How well do first-principles methods describe UNiSb2 (P4/nmm)?

Lattice constant c. Calculations give 8.892 Å with PBEsol. Measurements give 9.081 Å.

Lattice constant a. Calculations give 4.298 Å with PBEsol. Experiment gives 4.322 Å.